First-principles data

compound	symmetry	system	theory	remark	result	experiment
YGaS3	Ama2, #40	Pm incorporated on the Y sublattice, in the growth regime where the defect forms most readily	r2SCAN+rVV10 with HSE06 band edges	-	E_form (EF at midgap) 0.30 eV	-
wurtzite GaN	-	complex of As incorporated on the N sublattice and Be incorporated on the Ga sublattice	r2SCAN	As_N–Be_Ga can rearrange into a lower defect	pair binding energy (As_{N}^{•} + Be_{Ga}^{×} → (As_{N}-Be_{Ga})^{•}, energy released on pairing) 1.59 eV; pair binding energy (As_{N}^{×} + Be_{Ga}^{×} → (As_{N}-Be_{Ga})^{×}, energy released on pairing) 1.47 eV; pair binding energy (As_{N}^{×} + Be_{Ga}′ → (As_{N}-Be_{Ga})′, energy released on pairing) 0.45 eV	-
BaIrRhCu	R3m	-	PBEsol+DMFT	-	calculated band gap 0.00 eV	-
amorphous Si0.7Ti0.3O1.22N0.52 on GaN	-	-	r2SCAN with hybrid band edges	a learned potential made the glass	hole barrier height 0.052 eV	-
CrRuGa	I4mm, #107	-	r2SCAN	-	plasma energy 3.69 eV; RMS Fermi velocity 3.51 ×10⁵ m/s; ρ0 × λ 13.1 ×10⁻¹⁶ Ω m²; min. plasma freq. 2.74 eV; maximum plasma frequency 4.08 eV; best-axis ρλ 10.8 ×10⁻¹⁶ Ω m²	-
cubic CdSe(100)/zinc-blende AlSb(100) heterostructure, fit 2	-	-	r2SCAN+rVV10	-	VBM of CdSe relative to AlSb -0.77 eV	-
LiSr2NH2	Pnma, #62	T/K = 300	r2SCAN	-	phonon frequency below which 50% of the heat is carried 50 cm-1; phonon frequency below which 90% of the heat is carried 137 cm-1	-
amorphous Ge27Te38Se35	-	-	r2SCAN+rVV10	a learned potential made the glass; its conductivities tend to be high	amorphous limit of thermal conductivity (Cahill–Pohl) at 300 K 0.25 W m⁻¹ K⁻¹; high-temperature minimum thermal conductivity (Cahill model) 0.25 W m⁻¹ K⁻¹; vL 2.22 km/s; vT 1.22 km/s	-
SrCuTeO5	C2/c, #15	-	r2SCAN+U	-	zz component of the Sr electric-field-gradient tensor in its principal axis system 11.7 ×10²¹ V/m²; η of the EFG at Sr 0.06; Sr quadrupolar coupling constant CQ (absolute value) 86.0 MHz; highest ν_NQR(Sr) 14.3 MHz; zz component of the Cu electric-field-gradient tensor in its principal axis system -20.5 ×10²¹ V/m²; η of the EFG at Cu 0.09	-
Ti4SiC2S	P-6m2, #187	-	PET-OMAD-S (machine-learned potential)	-	average volume per atom 12.4 A^3/atom	-
NiAs2O4	P4_2/mbc, #135	-	r2SCAN+U	-	bulk elastic modulus 72 GPa	-
ZnCuP2O7	P1, #1	-	r2SCAN	-	conduction-band effective mass 2.01 m₀	-
ordered SnTe0.25S0.75	Pm, #6	-	AMSET without the carriers' screening of phonons (r2SCAN's bands fitted to HSE06's, with spin-orbit coupling)	-	relative contribution of polar optical phonons to electron scattering in the pure crystal at 600 K 92 %; best-to-worst-axis S²σ ratio at 600 K from AMSET, at the electron concentration that maximizes the best-axis S²σ 2.2; AMSET power factor at 600 K and optimal electron doping along the most favourable axis 41.3 μW/(cm K²); σ (AMSET, ne = 10¹⁹ cm⁻³, T = 600 K) 43 S/cm; electron mobility at n = 10¹⁹ cm⁻³ and 600 K (AMSET) 27 cm² V⁻¹ s⁻¹	-
Ta4NbMo3	Pmmm, #47	neutral missing Nb atom, periodic cell with 32 atoms	HSE12	-	density of states within about 0.4 eV of the Fermi energy 0.740 states/eV per atom	-
L12 FePd3	Pm-3m, #221	-	revPBE	-	formation energy -0.12 eV atom⁻¹	formation enthalpy -63.99 kJ/mol (high-temperature direct synthesis calorimetry)
K3TeF7	Cm, #8	-	r2SCAN	-	density of states effective mass for electrons 2.9 m₀; conduction band effective density of states Nc at 300 K 1.2e+20 cm⁻³; energy separation between the two lowest conduction bands 0.46 eV; mh 8.0 m₀; hole DOS mass mdh 8.0 m₀; effective density of states for holes at T = 300 K 5.7e+20 cm⁻³	-